Calculated properties

Co10VB3 (space group Fm-3m) was studied in r2SCAN meta-GGA, where its minimum Co–B interatomic distance equals 2.06 Å and its minimum V–Co interatomic distance equals 2.33 Å. ZnRb4Sb2 (space group R-3m) (evaluated at temperature T = 300 K) was studied in r2SCAN+rVV10, where its lattice thermal conductivity along the a axis within a single 100 nm grain equals 0.67 W/(m K), its single-grain lattice thermal conductivity κl (b axis, 100 nm grain) equals 0.67 W/(m K) and its c-axis κph within one 100 nm crystallite equals 0.52 W/(m K). Mg2Zn3S5 (space group R3m) was studied in r2SCAN meta-GGA, where its softest optical mode frequency at q = 0 (negative if unstable) equals 48.02 cm^-1, its mean κ_lat (T = 300 K) equals 15.13 W/(m K), its 300 K lattice thermal conductivity (LTC) transverse to the c axis equals 17.88 W/(m K), its lattice thermal conductivity in the c direction at room temperature equals 9.628 W/(m K) and its isotopically pure lattice thermal conductivity κ_pure at room temperature, averaged over x, y and z equals 15.82 W/(m K). Within r2SCAN meta-GGA, SrBa3Si2 (space group Pmc21) (evaluated at temperature T = 600 K) is found to have a lattice thermal conductivity along the a axis within a single 100 nm grain of 0.47 W/(m K), a single-grain lattice thermal conductivity κl (b axis, 100 nm grain) of 0.44 W/(m K) and a c-axis κph within one 100 nm crystallite of 0.48 W/(m K). amorphous Si61Y39 oxynitride with 31% N was studied in r2SCAN+rVV10 (remark: a learned potential made the glass), where its minimum thermal conductivity at room temperature (Cahill-Pohl model) equals 1.1 W/(m K), its high-temperature amorphous limit of thermal conductivity (Cahill–Pohl) equals 1.3 W/(m K), its vL equals 6.22 km s⁻¹ and its transverse acoustic velocity equals 3.43 km s⁻¹. Within r2SCAN+rVV10, YbCsGeTe3 (space group Cmcm) is found to have a density of states at the Fermi level of 0.79 per eV per atom. P213 RuSi(100) on P-3m1 BaMg2Bi2(10-11) was studied in r2SCAN+rVV10 with HSE06 band edges, where its electron barrier from BaMg2Bi2 into RuSi equals -0.39 eV. Li4O3 (space group R3m) was studied in r2SCAN meta-GGA, where its volume equals 8 Å3/atom. Cr2Na2SiSe6 (space group C2/m) was studied in r2SCAN shifted to the HSE06 gap, where its n∞ equals 2.75, its electronic contribution to the dielectric constant equals 7.58, its refractive index at a wavelength of 589 nm equals 3.29, its long-wavelength Δn equals 0.397, its birefringence value (Δn) at λ = 589 nm equals 0.817 and its direct absorption onset at α = 1 μm⁻¹ equals 2.22 eV. The (100) face of Co5Sc6 (space group Immm) was studied in r2SCAN meta-GGA, where its E_vac − EF equals 3.9 eV. Within r2SCAN meta-GGA, GaPtMn (space group P-6m2) is found to have a net magnetic moment μ of 1.4 Bohr magnetons per atom. In the lab, GaPtMn (P63/mmc) shows a net moment of 1.1 μB/atom (saturated by a field of about 0.5 T along c, from 2 to 50 K, by magnetometry, on a single crystal). Within DFT (PBEsol), GdAuZn2 (space group Cmcm) is found to have a G-modulus of 30 GPa and a tensile modulus of 81 GPa.